Computed values

silver aluminum telluride (AgAlTe2) (Fdd2) by PBEsol (remark: doubtful: it relaxed to a cell whose proportions differ from the given one's by over 8%) → volume per atom 29.9 Å³ per atom [experimental value: AgAlTe2 (I-42d): volume = 29.31 Å³/atom (diffraction)]
Ba6N2Te3 (R-3c) by r²SCAN+rVV10 → volume per atom 33.8 Å³ per atom